HSE06 gives Te39.9Se30.1Si18Ge12 glass (remark: a learned potential made the glass) a calculated E_g excluding tail states of 1.820 eV. HSE12 predicts that chalcopyrite CuAlSe2 has a calculated band gap E_g of 2.68 eV. In experiments on it, the band gap is 2.67 eV (chalcopyrite, 298 K). r2SCAN predicts that the (10-10) surface of Mo2Tc2C3 (P63/mmc) has a specific surface energy of 3.28 J/m2. PET-MAD-S 1.6 (machine-learned potential) gives Cd3 S2 Te3 Zn2 (Imm2, orthorhombic) a bulk modulus B_0 of 49 GPa. r2SCAN predicts that Cr1 Hf2 V3 (R-3m, rhombohedral) has a lightness (L*) of 83, a redness (a*) of 0.00, a CIELAB b* of 5 and a CIELAB chroma of 5. r2SCAN gives Ag2 Ba1 Sn2 (I4/mmm, tetragonal) (biaxially strained by -1.5% in the (100) plane) an atomic volume of 26.5 Å³ per atom. In experiments on unstrained Ag2 Ba1 Sn2 (I4/mmm), the volume is 26.26 Å³/atom (diffraction). r²SCAN+rVV10 gives Cl8 Ge2 Mg1 Pb1 (P-1, triclinic) a valence band DOS mass of 3.4 mₑ, a VB effective density of states at 300 K of 1.6e+20 cm⁻³ and a splitting of the top two valence bands of 0.10 eV. r²SCAN+U gives F6 Mn2 Ra1 (P-31m, trigonal) a principal component of the electric field gradient at the fluorine site of -3.15 ×10²¹ V/m² and an EFG asymmetry parameter η at the F site of 0.53. r²SCAN+rVV10 predicts that Al(OH)2At·2H2O (C2/c, monoclinic) has an aluminum phonon band centre of 427 cm-1, an oxygen phonon band centre of 463 cm-1, a hydrogen phonon band centre of 1605 cm-1 and an astatine phonon band centre of 45 cm-1. r²SCAN+rVV10 with HSE06 band edges predicts that a terbium self-interstitial (Tb_i) in K1 S2 Tb1 (R-3m, rhombohedral) (at the chemical potential limit most favorable to the defect) has a defect formation energy ΔH_D,q (q = 0, E_F = E_V) of 4.09 eV and a defect formation energy ΔH_D,q (q = -1, E_F = E_V) of 7.64 eV. r2SCAN predicts that Ag6 Sc1 Zr1 (C2/m, monoclinic) has an atomic volume of 18.2 Å³ per atom. r²SCAN+rVV10 predicts that the (102) surface of Bi1 In1 S3 (Pnma, orthorhombic) (top layer S, then Bi) has an outward displacement of the outermost S atoms relative to the slab centre of -0.03 Å. r2SCAN predicts that melilite-type Sr2CuSi2O7 has a linear pressure coefficient of E_g of -6.6 meV/GPa, a calculated V(dE_g/dV) of 0.63 eV, a calculated direct band gap deformation potential ∂E_g,dir/∂ln V of 0.83 eV, a d ln M/d ln V of 0.02 and a B of 95.6 GPa. r2SCAN gives Co1 Ni1 Pd1 (C2/m, monoclinic) an E_form of 0.03 eV per atom. r2SCAN predicts that Cs4CaP (P4/nmm) has a D_calc of 2.35 g/cm^3, an energy relative to competing phases of 37 meV per atom, a cohesive energy per atom of 1.82 eV per atom and a DOS at E_F of 0.48 per eV per atom. r2SCAN predicts that Cr3Ge (Pm-3n) (-2% biaxial strain in the (001) plane) has a lowest optical phonon frequency at Γ (imaginary shown as negative) of 158.4 cm-1. DD-RSH-CAM predicts that a hydrogen interstitial (H_i) in As1 Cs1 Se2 (Pbca, orthorhombic) has a (+/−) transition level above the valence band of 1.33 eV and a (+/−) transition level below the conduction band of 1.18 eV. r²SCAN+rVV10 gives Au2 Cu1 Sn1 Te4 (I-42m, tetragonal) a shear elastic modulus of 14.7 GPa, a Young's modulus E of 40.8 GPa, a Poisson's ratio of 0.38, a D_calc of 7.58 g/cm^3, a B of 58.5 GPa and a Ranganathan–Ostoja-Starzewski anisotropy index of 1.1. r²SCAN+rVV10 predicts that P63/mmc Mg(0001) on Fm-3m Ir(111) has a work of interfacial separation of 3.52 J/m2, a minimum interfacial distance of 2.54 Å and a ΔΦ (Mg relative to Ir) of -1.77 eV. r²SCAN with HSE06 band edges gives a crystalline YZrN2/a-HfO2 gate stack, with 2 O/nm² at the interface (remark: a learned potential made the glass; doubtful) a Schottky barrier height for holes of 4.268 eV. r²SCAN+rVV10 with HSE06 band edges predicts that interstitial H in GaAl4Sb5 (Imm2) (in the growth that favours it most) has a defect formation energy ΔH_D,q (q = +1, E_F = E_V) of 1.39 eV, a defect formation energy ΔH_D,q (q = 0, E_F = E_V) of 2.32 eV and a defect formation energy ΔH_D,q (q = -1, E_F = E_V) of 2.49 eV. r²SCAN+SOC predicts that p-type conduction in Ag1 Se2 Y1 (P-42_1m, tetragonal) has a (PF/τ)_max (300 K, abs(S) ≥ 100 μV/K) of 3.0 ×10¹⁰ W/(m K² s) and a (PF/τ)_max (600 K, abs(S) ≥ 100 μV/K) of 8.9 ×10¹⁰ W/(m K² s). r²SCAN+U predicts that La1 Mo2 O8 Sr1 (I-4, tetragonal) has an electron effective mass m_n* (density of states) of 5.7 mₑ, a conduction band effective density of states N_c at 300 K of 3.4e+20 cm⁻³, an energy separation to the next conduction band of the same spin of 0.01 eV, a valence band DOS mass of 20 mₑ, a VB effective density of states at 300 K of 2.2e+21 cm⁻³ and an energy offset ΔE to the next same-spin valence band of 2.63 eV. r2SCAN predicts that Ru2 Sc5 (C2/c, monoclinic) has a C46 of 2.7 GPa.